First-principles data

Ca2Ge (Pnma), Ge vacancy, in the growth that favours it most by r2SCAN with HSE06 band edges (remark: further charges may be stable) => defect formation energy of the +3 charge state for EF at the valence band edge 0.40 eV, defect formation energy of the +2 charge state for EF at the valence band edge 0.03 eV, defect formation energy of the +1 charge state for EF at the valence band edge 0.38 eV, defect formation energy of the 0 charge state for EF at the valence band edge 0.96 eV
ZrMnB4 (Pbam) by r2SCAN => G 205 GPa, E 474 GPa
manganese rhodium vanadium oxide (MnRhVO6) (#163) by r2SCAN+U => electron effective mass in the ab plane 2.1 m₀, me*[001] 1.1 m₀
silver zinc zirconium fluoride (Ag2ZnZr2F14) (#12) by r2SCAN and HSE06 => high-frequency dielectric constant 2.62, ionic permittivity 6.09, index of refraction 1.62, optical anisotropy Δn 0.218, below-bandgap Fresnel reflectance 0.056, electronic part of the polarisability (αel) 23.0 Å³ per formula unit
Ba4Si2Se3S5 (P1) by r2SCAN+D3(BJ)-ATM => mean high-frequency relative permittivity 4.803, n_avg (long-wavelength limit, mean over directions) 2.192
ordered In0.5Al0.5Sb (#122), Al_i center by r2SCAN+rVV10 with HSE06 band edges => (0/1+) CTL above the VBM 1.32 eV, (0/1+) CTL below the CBM 0.01 eV
Mg2Pb3S3Se2 (#166), biaxially strained by +2% in the (10-10) plane by HISS => softest optical mode frequency at q = 0 (negative if unstable) 24.22 cm-1
magnesium boronitride (#194), external pressure of 4 GPa by HSE06 => a-axis lattice constant 3.486 Å, unit-cell parameter c 15.88 Å, ρ_calc 2.499 g/cm^3, avg. NN distance rNN 1.722 Å, minimum first-shell distance around Mg 2.013 Å, longest Mg bond length in the first coordination shell 2.107 Å; vs observed: Mg3BN3 (P63/mmc) at ambient pressure: a = 3.545, c = 16.035 Å (diffraction); Mg3BN3 (hexagonal, Mg3BN3(I), low-pressure phase, P63/mmc): density 2.4 g/cm³ (calculated from lattice parameters)